Computed values

Within r²SCAN+rVV10, GdI2 (R3m) is found to have a μ_0M_s of 0.85 T. When GdI2 (P63/mmc) is measured, the saturation moment per atom is 2.443 μB (powder, magnetisation).
Within r²SCAN+rVV10, Fm-3m Al(100) on a Fm-3m Pt(100) substrate, fit 3 is found to have a work of separation W_sep of 6.35 J m-2, a minimum atom–atom distance between film and substrate of 2.56 Å and a work function difference (Al minus Pt) of -1.48 eV.